Calculated properties

According to HSE06, a Ta dopant on a Mg site (site 1 of 2) in Mg₂O₄Si (P3̄m1) (sublattice concentration 1/8) has a calculated maximum bandgap in the neighbourhood of the Fermi energy of 4.717 eV, a calculated E_gap (HOMO-LUMO) of 0.882 eV and a total spin moment per cell of 3 Bohr magnetons. Experiment gives undoped Mg2O4Si (forsterite, Pnma) a band gap of 7.8 eV.
According to r2SCANh, ZrPtS3Se (P3m1) has a calculated maximum bandgap in the neighbourhood of the Fermi energy of 0.960 eV and a calculated E_gap (HOMO-LUMO) of 0.960 eV.
At the HSE06 level, neutral interstitial Ge in Ge₁₁Si (P1) (36-site supercell) shows a calculated maximum bandgap in the neighbourhood of the Fermi energy of 0.652 eV and a calculated E_gap (HOMO-LUMO) of 0.000 eV.
According to HSE06, a neutral N monovacancy (next to 1 Ga, 4 Sc and 1 Y) in GaN₈Sc₅Y₂ (C222) (32-site supercell) has a calculated maximum bandgap in the neighbourhood of the Fermi energy of 0.768 eV and a calculated E_gap (HOMO-LUMO) of 0.000 eV.
According to HSE06, Al₄Ga₃P₇ (R3) has a calculated maximum bandgap in the neighbourhood of the Fermi energy of 2.291 eV and a calculated E_gap (HOMO-LUMO) of 2.291 eV.
According to sX-LDA, a neutral I monovacancy (5-fold site) in vacancy-ordered double perovskite I₆Rb₂Te (P4/mnc) (36-site supercell) has a calculated maximum bandgap in the neighbourhood of the Fermi energy of 1.122 eV, a calculated E_gap (HOMO-LUMO) of 1.122 eV, a total spin moment per cell of 1 Bohr magnetons and a highest spin magnetic moment among all atomic sites of 0.471 Bohr magnetons. As measured, undoped I6Rb2Te (P4/mnc) has an optical gap of 1.43 eV (optical).
According to GGA-PBEsol, a Hg dopant on a Zn site (site 3 of 3) in CaO₈Zn₇ (P3m1) (7.14% Hg-doped) has a calculated maximum bandgap in the neighbourhood of the Fermi energy of 0.663 eV and a calculated E_gap (HOMO-LUMO) of 0.663 eV.
According to LMBJ, neutral interstitial N in AlGa₃N₃P (Pm) (32-site supercell) (remark: doubtful) has a calculated maximum bandgap in the neighbourhood of the Fermi energy of 0.549 eV.
According to r²SCAN, Sc substituting for Sr (6-fold site) in Sr3V2O8 (R-3m) (1 in 12) has a calculated maximum bandgap in the neighbourhood of the Fermi energy of 3.748 eV and a calculated E_gap (HOMO-LUMO) of 0.000 eV. In experiments on undoped Sr3V2O8 (R-3m), the band gap is 3.45 eV (powder, 295 K, UV-visible diffuse reflectance).
According to HSE06, Cd₃InO₆Sc (R3m) has a calculated maximum bandgap in the neighbourhood of the Fermi energy of 1.766 eV and a calculated E_gap (HOMO-LUMO) of 1.766 eV.
According to r2SCAN+SOC, a Te dopant on a Ge site in beta-Ge₃N₄ (P6₃/m) (sublattice concentration 1/12) has a calculated maximum bandgap in the neighbourhood of the Fermi energy of 1.322 eV and a calculated E_gap (HOMO-LUMO) of 1.322 eV.
According to HSE06, an As dopant on a S site (site 1 of 3) in a sheet of Hf₂Pt₂S₃Se₅ (sublattice concentration 1/9) has a calculated maximum bandgap in the neighbourhood of the Fermi energy of 1.133 eV, a calculated E_gap (HOMO-LUMO) of 1.133 eV, a total spin moment per cell of 1 Bohr magnetons and a highest spin magnetic moment among all atomic sites of 0.339 Bohr magnetons.
According to HISS, S₂SeTeZn₄ (I4̄) has a calculated maximum bandgap in the neighbourhood of the Fermi energy of 2.916 eV and a calculated E_gap (HOMO-LUMO) of 2.916 eV.
At the r2SCAN+D3(BJ)-ATM level, Br substituting for O (3-fold site) in HfO2 (Pca21) (1 in 16) shows a calculated maximum bandgap in the neighbourhood of the Fermi energy of 3.443 eV and a calculated E_gap (HOMO-LUMO) of 0.522 eV. As measured, undoped HfO2 (phase not stated) has a band gap of 5.68 eV.
At the GGA-PBEsol level, a neutral Tl monovacancy in Bi₂Cl₇Tl (P1̄) (40-site supercell) shows a calculated maximum bandgap in the neighbourhood of the Fermi energy of 2.347 eV and a calculated E_gap (HOMO-LUMO) of 0.191 eV.
According to r2SCANh, a Sc dopant on an Al site (site 1 of 7) in Al₇AsGaN₇ (Pm) (sublattice concentration 1/14) has a calculated maximum bandgap in the neighbourhood of the Fermi energy of 0.783 eV and a calculated E_gap (HOMO-LUMO) of 0.783 eV.
At the HSE06+D3(BJ) level, a N dopant on an O site (site 3 of 3) in O₅V₂ (P2₁/c) (10% N-doped) (remark: doubtful) shows a calculated maximum bandgap in the neighbourhood of the Fermi energy of 1.929 eV. Experimentally, undoped O5V2 (Pmmn) has a band gap of 2.34 eV.
According to GGA-PBEsol, an Y dopant on an In site in InP (sublattice concentration 1/16) has a calculated maximum bandgap in the neighbourhood of the Fermi energy of 0.779 eV and a calculated E_gap (HOMO-LUMO) of 0.779 eV. Experiment gives undoped InP (cubic (-43m), F-43m) a band gap of 1.35 eV.
According to GGA-PBEsol, a neutral Sn monovacancy in B₂O₆RaSn (R3̄) (40-site supercell) has a calculated maximum bandgap in the neighbourhood of the Fermi energy of 3.424 eV.
At the GGA-PBEsol level, neutral interstitial As in As₂MgO₆ (P3̄1m) (27-site supercell) shows a calculated maximum bandgap in the neighbourhood of the Fermi energy of 0.724 eV and a calculated E_gap (HOMO-LUMO) of 0.000 eV.
According to MS1, Pb substituting for Ga in BaSrGa4O8 (Imm2) (1 in 8) has a calculated maximum bandgap in the neighbourhood of the Fermi energy of 1.797 eV and a calculated E_gap (HOMO-LUMO) of 0.562 eV.
At the HSE06 level, a neutral Zn vacancy (site 1 of 5) in MgZn5SSe5 (Cm) (36-atom cell) shows a calculated maximum bandgap in the neighbourhood of the Fermi energy of 2.157 eV, a calculated E_gap (HOMO-LUMO) of 0.000 eV and a highest spin magnetic moment among all atomic sites of 0.280 Bohr magnetons.
At the WC level, Mn substituting for Hf in SrHfO3 (Pnma) (1 in 8) shows a calculated maximum bandgap in the neighbourhood of the Fermi energy of 1.740 eV and a calculated E_gap (HOMO-LUMO) of 1.740 eV. Experimentally, SrHfO3 (Pnma) has a band gap of 6.1 eV (film, spectroscopic ellipsometry).
According to HSE06, MgO₃V (Cmcm) (remark: doubtful) has a calculated maximum bandgap in the neighbourhood of the Fermi energy of 4.010 eV.
At the HSE06 level, a Cl dopant on a Te site in NaO₂Rb₅Te (P4/mmm) (sublattice concentration 1/4) (remark: doubtful) shows a calculated maximum bandgap in the neighbourhood of the Fermi energy of 1.035 eV and a total spin moment per cell of 1 Bohr magnetons.
At the MN12-SX level, BrCl₅Cs₂Ni (I4mm) shows a calculated maximum bandgap in the neighbourhood of the Fermi energy of 3.924 eV and a calculated E_gap (HOMO-LUMO) of 1.673 eV.
According to M06-2X, Hf2SnS5Se (P3m1) has a calculated maximum bandgap in the neighbourhood of the Fermi energy of 3.763 eV and a calculated E_gap (HOMO-LUMO) of 3.763 eV.
According to LDA, a neutral Se monovacancy (site 3 of 5) in Cd₄Mg₂SSe₅ (Pm) (48-site supercell) has a calculated maximum bandgap in the neighbourhood of the Fermi energy of 1.342 eV and a calculated E_gap (HOMO-LUMO) of 1.342 eV.
According to HSE06, a neutral P antisite on the As site (next to 1 Ga and 3 In) in AsGa₂In₂P₃ (Pm) (32-site supercell) has a calculated maximum bandgap in the neighbourhood of the Fermi energy of 1.345 eV and a calculated E_gap (HOMO-LUMO) of 1.345 eV.
At the GGA-PBEsol level, C₂Mg (P4₂/mnm) shows a calculated maximum bandgap in the neighbourhood of the Fermi energy of 2.345 eV and a calculated E_gap (HOMO-LUMO) of 2.345 eV.
According to HSE06, thortveitite-type Ge₂O₇Sc₂ (C2/m) has a calculated maximum bandgap in the neighbourhood of the Fermi energy of 6.270 eV and a calculated E_gap (HOMO-LUMO) of 6.270 eV.
According to HSE06, a W dopant on a vanadium site in scheelite-type O₄ScV (sublattice concentration 1/8) (remark: doubtful) has a calculated maximum bandgap in the neighbourhood of the Fermi energy of 2.057 eV. In experiments on undoped O4ScV (I41/amd), the optical gap is 3.49 eV (77 K, lowest band of the luminescence excitation spectrum).